Experimental results

compound & method & resistivity [μΩ cm] \\
\hline
Ta (Im-3m, polycrystal, 293 K) & experiment & 13.1 \\
CoSn (P6/mmm, along c, 295 K) & experiment & 3 \\
ThPS (P4/nmm, in the basal plane, 300 K) & experiment & 64 \\